{"formula": "CaMg2Bi2", "sg": "P-3m1", "case": "at 4 GPa", "xc": "PET-OMAD-S (machine-learned potential)", "lowest optical phonon at the zone centre (negative if imaginary) [cm⁻¹]": 63.69, "mean linear thermal expansion coefficient at 300 K [10⁻⁶/K]": 11.94, "thermal expansion coefficient across the c axis at 300 K [10⁻⁶/K]": 11.52, "thermal expansion coefficient along the c axis at 300 K [10⁻⁶/K]": 12.80, "mean Grüneisen parameter at 300 K": 1.273, "heat capacity at constant pressure at 300 K [J/(mol K)]": 119.65}
{"formula": "YAu2", "sg": "I4/mmm", "xc": "PET-OMAD-S (machine-learned potential)", "lowest optical phonon at the zone centre (negative if imaginary) [cm⁻¹]": 80.98, "mean linear thermal expansion coefficient at 300 K [10⁻⁶/K]": 14.27, "thermal expansion coefficient across the c axis at 300 K [10⁻⁶/K]": 15.19, "thermal expansion coefficient along the c axis at 300 K [10⁻⁶/K]": 12.41, "mean Grüneisen parameter at 300 K": 2.257, "heat capacity at constant pressure at 300 K [J/(mol K)]": 75.18}
{"formula": "full-Heusler ScAu2Al", "xc": "PET-OMAD-S (machine-learned potential)", "lowest optical phonon at the zone centre (negative if imaginary) [cm⁻¹]": 67.62, "mean linear thermal expansion coefficient at 300 K [10⁻⁶/K]": 17.21, "mean Grüneisen parameter at 300 K": 2.659, "heat capacity at constant pressure at 300 K [J/(mol K)]": 99.16, "entropy at 298.15 K [J/(mol K)]": 174.44}
{"formula": "Pb3STe2", "sg": "P-3m1", "xc": "PET-OMAD-S (machine-learned potential)", "lowest optical phonon at the zone centre (negative if imaginary) [cm⁻¹]": 41.41, "mean linear thermal expansion coefficient at 300 K [10⁻⁶/K]": 26.47, "thermal expansion coefficient across the c axis at 300 K [10⁻⁶/K]": -23.63, "thermal expansion coefficient along the c axis at 300 K [10⁻⁶/K]": 126.7, "mean Grüneisen parameter at 300 K": 2.694, "heat capacity at constant pressure at 300 K [J/(mol K)]": 156.96}
{"formula": "L21 HfCu2Al", "xc": "PBEsol", "lowest optical phonon at the zone centre (negative if imaginary) [cm⁻¹]": 138.7, "mean linear thermal expansion coefficient at 300 K [10⁻⁶/K]": 10.88, "mean Grüneisen parameter at 300 K": 1.759, "heat capacity at constant pressure at 300 K [J/(mol K)]": 96.24, "entropy at 298.15 K [J/(mol K)]": 137.52}
{"formula": "In4P3As", "sg": "I-42m", "xc": "PET-OMAD-S (machine-learned potential)", "lowest optical phonon at the zone centre (negative if imaginary) [cm⁻¹]": 62.35, "mean linear thermal expansion coefficient at 300 K [10⁻⁶/K]": 4.156, "mean Grüneisen parameter at 300 K": 0.529, "heat capacity at constant pressure at 300 K [J/(mol K)]": 183.68, "entropy at 298.15 K [J/(mol K)]": 271.92}
{"formula": "ZrAg2Cd", "sg": "Fm-3m", "xc": "PBEsol", "lowest optical phonon at the zone centre (negative if imaginary) [cm⁻¹]": 112.2, "mean linear thermal expansion coefficient at 300 K [10⁻⁶/K]": 12.96, "mean Grüneisen parameter at 300 K": 2.105, "heat capacity at constant pressure at 300 K [J/(mol K)]": 100.32, "entropy at 298.15 K [J/(mol K)]": 167.80}
{"formula": "RuIr", "sg": "P-6m2", "xc": "PET-OMAD-S (machine-learned potential)", "lowest optical phonon at the zone centre (negative if imaginary) [cm⁻¹]": 180.9, "mean linear thermal expansion coefficient at 300 K [10⁻⁶/K]": 6.638, "thermal expansion coefficient across the c axis at 300 K [10⁻⁶/K]": 5.565, "thermal expansion coefficient along the c axis at 300 K [10⁻⁶/K]": 8.785, "mean Grüneisen parameter at 300 K": 2.469, "heat capacity at constant pressure at 300 K [J/(mol K)]": 47.44}
{"formula": "RhNiAl2", "sg": "P4/mmm", "xc": "PBEsol", "lowest optical phonon at the zone centre (negative if imaginary) [cm⁻¹]": 154.5, "mean linear thermal expansion coefficient at 300 K [10⁻⁶/K]": 10.30, "mean Grüneisen parameter at 300 K": 1.966, "heat capacity at constant pressure at 300 K [J/(mol K)]": 91.80, "entropy at 298.15 K [J/(mol K)]": 103.08}
{"formula": "Ni2B", "sg": "I4/mcm", "xc": "PBEsol", "lowest optical phonon at the zone centre (negative if imaginary) [cm⁻¹]": 158.0, "mean linear thermal expansion coefficient at 300 K [10⁻⁶/K]": 9.601, "mean Grüneisen parameter at 300 K": 1.955, "heat capacity at constant pressure at 300 K [J/(mol K)]": 63.72, "entropy at 298.15 K [J/(mol K)]": 62.28, "lab value": "heat capacity 63.6 J/(mol K) (298 K), standard entropy 66.3 J/(mol K) (tetragonal, 298 K)"}
{"formula": "InGa2P3", "sg": "I-4m2", "xc": "PET-OMAD-S (machine-learned potential)", "lowest optical phonon at the zone centre (negative if imaginary) [cm⁻¹]": 65.82, "mean linear thermal expansion coefficient at 300 K [10⁻⁶/K]": 4.863, "mean Grüneisen parameter at 300 K": 0.624, "heat capacity at constant pressure at 300 K [J/(mol K)]": 133.80, "entropy at 298.15 K [J/(mol K)]": 175.02}
{"formula": "CdHgSSe", "sg": "P3m1", "xc": "PET-OMAD-S (machine-learned potential)", "lowest optical phonon at the zone centre (negative if imaginary) [cm⁻¹]": 26.33, "mean linear thermal expansion coefficient at 300 K [10⁻⁶/K]": 4.481, "thermal expansion coefficient across the c axis at 300 K [10⁻⁶/K]": 3.089, "thermal expansion coefficient along the c axis at 300 K [10⁻⁶/K]": 7.266, "mean Grüneisen parameter at 300 K": 0.487, "heat capacity at constant pressure at 300 K [J/(mol K)]": 95.40}
{"formula": "TiMoN2", "sg": "P-6m2", "xc": "PBEsol", "lowest optical phonon at the zone centre (negative if imaginary) [cm⁻¹]": 246.1, "mean linear thermal expansion coefficient at 300 K [10⁻⁶/K]": 4.738, "thermal expansion coefficient across the c axis at 300 K [10⁻⁶/K]": 5.238, "thermal expansion coefficient along the c axis at 300 K [10⁻⁶/K]": 3.737, "mean Grüneisen parameter at 300 K": 1.518, "heat capacity at constant pressure at 300 K [J/(mol K)]": 72.48}
{"formula": "perovskite KZnF3", "sg": "Pm-3m", "xc": "PBEsol", "lowest optical phonon at the zone centre (negative if imaginary) [cm⁻¹]": 120.1, "mean linear thermal expansion coefficient at 300 K [10⁻⁶/K]": 14.11, "mean Grüneisen parameter at 300 K": 1.224, "heat capacity at constant pressure at 300 K [J/(mol K)]": 114.65, "entropy at 298.15 K [J/(mol K)]": 151.10, "lab value": "linear thermal expansion coefficient 15 10⁻⁶/K (295 K, X-ray diffraction)"}
{"formula": "Ga2AlAs2Sb", "sg": "I-4m2", "xc": "PET-OMAD-S (machine-learned potential)", "lowest optical phonon at the zone centre (negative if imaginary) [cm⁻¹]": 60.31, "mean linear thermal expansion coefficient at 300 K [10⁻⁶/K]": 5.934, "mean Grüneisen parameter at 300 K": 0.659, "heat capacity at constant pressure at 300 K [J/(mol K)]": 139.44, "entropy at 298.15 K [J/(mol K)]": 202.02}
{"formula": "CaNi2Si2", "sg": "I4/mmm", "xc": "PET-OMAD-S (machine-learned potential)", "lowest optical phonon at the zone centre (negative if imaginary) [cm⁻¹]": 135.4, "mean linear thermal expansion coefficient at 300 K [10⁻⁶/K]": 13.83, "mean Grüneisen parameter at 300 K": 1.802, "heat capacity at constant pressure at 300 K [J/(mol K)]": 113.65, "entropy at 298.15 K [J/(mol K)]": 131.50}
{"formula": "CaB6", "sg": "Pm-3m", "xc": "PET-OMAD-S (machine-learned potential)", "lowest optical phonon at the zone centre (negative if imaginary) [cm⁻¹]": 107.9, "mean linear thermal expansion coefficient at 300 K [10⁻⁶/K]": 6.020, "mean Grüneisen parameter at 300 K": 1.161, "heat capacity at constant pressure at 300 K [J/(mol K)]": 98.56, "entropy at 298.15 K [J/(mol K)]": 91.07, "lab value": "linear thermal expansion coefficient 6.5 10⁻⁶/K (cubic, ceramic, 298 to 1273 K, indicative value), standard entropy 18.47 cal/(mol K) (298 K)"}
{"formula": "otavite (CdCO3)", "xc": "PBEsol", "lowest optical phonon at the zone centre (negative if imaginary) [cm⁻¹]": 89.05, "mean linear thermal expansion coefficient at 300 K [10⁻⁶/K]": 8.248, "mean Grüneisen parameter at 300 K": 1.010, "heat capacity at constant pressure at 300 K [J/(mol K)]": 81.85, "entropy at 298.15 K [J/(mol K)]": 98.00, "lab value": "linear thermal expansion coefficient -2.13 10⁻⁶/K (along a), heat capacity 82.39 J/(mol K) (G0_2 (calcite type), 298.15 K), standard entropy 25.2 cal/(mol K) (298 K)"}
{"formula": "KLaS2", "sg": "R-3m", "xc": "PET-OMAD-S (machine-learned potential)", "lowest optical phonon at the zone centre (negative if imaginary) [cm⁻¹]": 91.13, "mean linear thermal expansion coefficient at 300 K [10⁻⁶/K]": 3.761, "mean Grüneisen parameter at 300 K": 0.295, "heat capacity at constant pressure at 300 K [J/(mol K)]": 95.72, "entropy at 298.15 K [J/(mol K)]": 149.60}
{"formula": "Ti2HfC3", "sg": "I4/mmm", "xc": "PBEsol", "lowest optical phonon at the zone centre (negative if imaginary) [cm⁻¹]": 180.0, "mean linear thermal expansion coefficient at 300 K [10⁻⁶/K]": 5.724, "mean Grüneisen parameter at 300 K": 1.587, "heat capacity at constant pressure at 300 K [J/(mol K)]": 108.84, "entropy at 298.15 K [J/(mol K)]": 92.52}
{"formula": "TiTaC2", "sg": "P4/mmm", "xc": "PET-OMAD-S (machine-learned potential)", "lowest optical phonon at the zone centre (negative if imaginary) [cm⁻¹]": 227.9, "mean linear thermal expansion coefficient at 300 K [10⁻⁶/K]": 7.000, "thermal expansion coefficient across the c axis at 300 K [10⁻⁶/K]": 7.228, "thermal expansion coefficient along the c axis at 300 K [10⁻⁶/K]": 6.545, "mean Grüneisen parameter at 300 K": 2.007, "heat capacity at constant pressure at 300 K [J/(mol K)]": 72.12}
{"formula": "NbO", "sg": "Pm-3m", "case": "at 3 GPa", "xc": "PBEsol", "lowest optical phonon at the zone centre (negative if imaginary) [cm⁻¹]": 168.2, "mean linear thermal expansion coefficient at 300 K [10⁻⁶/K]": 4.516, "mean Grüneisen parameter at 300 K": 1.383, "heat capacity at constant pressure at 300 K [J/(mol K)]": 40.08, "entropy at 298.15 K [J/(mol K)]": 38.94, "lab value": "NbO (Pm-3m) at ambient pressure: linear thermal expansion coefficient 4.8 10⁻⁶/K (295 to 1123 K, quoted in a table), heat capacity 9.86 cal/(mol K) (298 K), standard entropy 48.1 J/(mol K) (298 K)"}
{"formula": "delta-Al3Ni2", "xc": "PBEsol", "lowest optical phonon at the zone centre (negative if imaginary) [cm⁻¹]": 202.4, "mean linear thermal expansion coefficient at 300 K [10⁻⁶/K]": 9.869, "thermal expansion coefficient across the c axis at 300 K [10⁻⁶/K]": 10.61, "thermal expansion coefficient along the c axis at 300 K [10⁻⁶/K]": 8.387, "mean Grüneisen parameter at 300 K": 1.552, "heat capacity at constant pressure at 300 K [J/(mol K)]": 111.95}
{"formula": "LuPd2Sn", "sg": "Fm-3m", "xc": "PBEsol", "lowest optical phonon at the zone centre (negative if imaginary) [cm⁻¹]": 78.29, "mean linear thermal expansion coefficient at 300 K [10⁻⁶/K]": 15.96, "mean Grüneisen parameter at 300 K": 2.814, "heat capacity at constant pressure at 300 K [J/(mol K)]": 102.84, "entropy at 298.15 K [J/(mol K)]": 183.88}